We ran r²SCAN on ZrIrGa (Pnma, No. 62) and found that its real part of the dielectric function at 633 nm is 1.6 and its imaginary part of the dielectric function at 633 nm is 18.
We ran r²SCAN on CaRhPd$_2$B (P4/mmm, No. 123) and found that its 400–700 nm absorption cross section per volume of a sphere in water in the small-particle limit is 17 μm²/μm³ and its 700–1350 nm absorption cross section per volume of a sphere in water in the small-particle limit is 3.5 μm²/μm³.
We ran r²SCAN on YZrIr2Ga4 (Amm2) and found that its avg. Im ε$_{inter}$ for λ from 800 to 2500 nm is 28.
We ran r²SCAN on Mg$_2$Zr$_2$Rh$_3$ (R$\bar{3}$m, No. 166) and found that its elastic shear modulus is 44.4 GPa, its Young's modulus E is 118 GPa, its Poisson's ratio ν is 0.32, its density is 6.99 g/cm³, its modulus of hydrostatic compression is 110 GPa and its A^U is 0.98.
When ScSeBr (Pmmn) is calculated with r²SCAN+rVV10, the dE_g/dP is -86.8 meV/GPa, the calculated hydrostatic deformation potential of the gap (dE_g/dlnV) is 1.92 eV, the calculated logarithmic volume derivative of the minimum direct bandgap is 1.51 eV and the modulus of hydrostatic compression is 22.1 GPa.
We ran GGA-PBEsol on CuAuCdGeS3Te (P1) (at 1 GPa) (remark: without LO-TO splitting) and found that its highest-frequency Γ mode without LO–TO splitting is 358 1/cm.
We ran r²SCAN+rVV10+SOC on CaPdGa2Ge (I4mm) and found that its E$_{form}$ is -0.64 eV atom⁻¹.
When Zr2TiNiPd3As4 (Pm) is calculated with r²SCAN, the (ρλ)_max (worst transport axis) is 172 ×10⁻¹⁶ Ω m².
We ran r²SCAN+rVV10 on C$_{15}$H$_{12}$N$_2$O$_2$ (P2$_1$, No. 4) and found that its VB1–VB2 splitting is 0.00 eV.
We ran r²SCAN+rVV10 on InAlTe3 (Cc) and found that its electric field gradient (EFG) V$_{zz}$ at indium nuclei is -6.86 ×10²¹ V/m², its indium electric field gradient (EFG) asymmetry parameter is 0.42, its magnitude of e²qQ/h at the In site is 128 MHz, its maximum indium nuclear quadrupole resonance (NQR) frequency is 21.0 MHz, its electric field gradient (EFG) V$_{zz}$ at aluminum nuclei is -1.62 ×10²¹ V/m² and its aluminum electric field gradient (EFG) asymmetry parameter is 0.22.
We ran optB88-vdW on YLuH$_4$ (P4/mmm, No. 123) (1/1 superlattice) and found that its atomic volume is 10.9 Å³/atom.
When Ba$_6$Zn$_7$F$_{26}$ (C2/m, No. 12) is calculated with r²SCAN, the effective mass of holes in the b direction is 3.1 m_e and the hole mass parallel to the c-axis is 24 m_e.
When a LaPt$_5$ contact on GaSb(110) is calculated with r²SCAN, the interface energy E$_{int}$ is 0.09 J m⁻².
When ordered Sc$_{0.2}$Al$_{0.8}$N (I$\bar{4}$m2, No. 119) is calculated with r²SCAN, the calculated electronic band gap is 3.09 eV. Measurements on Sc0.2Al0.8N (alloy, P63mc) find a band gap of 5.0 eV (film, absorption edge from spectroscopic ellipsometry).
When Sr3Al4Sn2 (P-62m) is calculated with r²SCAN, the elastic shear modulus is 25.1 GPa, the Young's modulus E is 63.6 GPa, the Poisson's ratio ν is 0.27, the density is 4.22 g/cm³, the modulus of hydrostatic compression is 45.4 GPa and the A^U is 0.45.
When Ca$_2$GeO$_4$(010) (Pnma) on a Ca$_2$SiO$_4$(010) (Pnma) substrate, fit 2 is calculated with r²SCAN+rVV10, the separation work is 2.67 J m⁻², the shortest interatomic distance across the interface is 2.30 Å and the potential step due to the interface dipole is 0.185 eV.
We ran r²SCAN+SOC on holes in Sr3Sc4O9 (R3) (remark: The holes are so heavy that they may hop rather than move in bands, which the calculation assumes) and found that its 900 K Seebeck coefficient when doped to 1e+18 carriers per cubic centimeter is 891 μV K⁻¹, its 900 K Seebeck coefficient when doped to 1e+19 carriers per cubic centimeter is 692 μV K⁻¹, its 900 K Seebeck coefficient when doped to 1e+20 carriers per cubic centimeter is 494 μV K⁻¹ and its 900 K Seebeck coefficient when doped to 1e+21 carriers per cubic centimeter is 297 μV K⁻¹.
We ran HSE on triclinic CaGe$_2$O$_5$ and found that its calculated smallest direct gap is 4.65 eV and its calculated electronic band gap E$_g$ with SOC included is 4.62 eV.
We ran r²SCAN and r²SCAN+rVV10 on ordered Hf$_{0.75}$Ti$_{0.25}$S$_2$ (R$\bar{3}$m, No. 166) and found that its maximum polar LO phonon wavenumber is 345 1/cm.
When Mg$_3$Sb$_2$(10$\bar{1}$1) (P$\bar{3}$m1) on a CuInSe$_2$(110) (I$\bar{4}$2d) substrate is calculated with r²SCAN+rVV10, the separation work is 0.587 J m⁻², the shortest interatomic distance across the interface is 2.51 Å and the potential step due to the interface dipole is -1.33 eV.
When SrNbNO$_2$ (P4mm, No. 99) is calculated with HSE, the density is 5.372 g/cm³, the mean NN distance is 2.040 Å, the a-axis lattice constant is 3.914 Å, the unit-cell parameter c is 4.571 Å and the mean bond length between the Sr site and its 12 nearest neighbours is 2.964 Å.
We ran r²SCAN on Na3Rh3SnO8 (R-3m) and found that its ab-plane hole mass is 2.4 m_e and its hole mass parallel to the c-axis is 6.8 m_e.
We ran GGA-PBEsol on anti-ThCr2Si2-type Gd$_2$BiO$_2$ and found that its calculated electronic band gap is 0.00 eV.
When amorphous germanium-arsenic-antimony-selenium (21 at.% Ge, 19 at.% As, 22 at.% Sb and 38 at.% Se) is calculated with r²SCAN+rVV10 (remark: a learned potential made the glass), the density is 5.02 g/cm³.
We ran r²SCAN+SOC on lapieite (CuNiSbS$_3$) (remark: The undoped crystal's own electrons and holes change the coefficient by 10 μV/K or more up to 10¹⁹ per cm³ at 600 K and up to 10²⁰ at 900 K, and the second set's often at heavier doping and lower temperature too. Those values hang on the gap, and on giving electrons and holes the same relaxation time. r2SCAN usually makes a gap too narrow) and found that its n$_i$(300 K) is 4.4e+15 cm^-3, its n$_i$(600 K) is 2.4e+18 cm^-3 and its n$_i$(900 K) is 2.9e+19 cm^-3.
When cotunnite-type barium chlorobromide (001) (Cl termination above Ba) is calculated with r²SCAN+rVV10, the Δz of surface Cl (positive away from the slab center) is 0.05 Å.
When Tm$_2$Te$_5$O$_{13}$ (P$\bar{1}$, No. 2) is calculated with r²SCAN+rVV10, the average electron effective mass is 1.30 m_e.
We ran r²SCAN on Mg$_3$Pd$_4$Bi (R$\bar{3}$m, No. 166) and found that its average QTAIM atomic volume of Mg is 5.7 Å^3, its average QTAIM atomic volume of Pd is 24.0 Å^3 and its average QTAIM atomic volume of Bi is 23.0 Å^3.
We ran r²SCAN+rVV10 on Fr$_2$LiAlBi$_2$ (Ibam, No. 72) and found that its calculated electronic band gap is 0.81 eV.
When BiNb3O9 (P21/m) is calculated with r²SCAN, the density is 6.27 g/cm³, the decomposition energy (negative if stable) is 13 meV per atom and the cohesive energy is 6.23 eV atom⁻¹.
When platinum(IV) pyrophosphate (P2$_1$/c, No. 14) (evaluated at temperature T = 300 K) is calculated with r²SCAN, the 3rd-order/2nd-order force ratio in percent for thermal displacements with classical statistics is 13, the percentage contribution of four-phonon processes to the scattering of heat-carrying phonons is 18 and the percent of lattice heat conduction due to interband phonon tunneling is 5.
We ran r²SCAN on LuPt (Pnma) and found that its lightness (L*) is 73, its redness (a*) is 5, its CIE 1976 b* coordinate is -2 and its colour coordinate C* (CIELAB) is 5.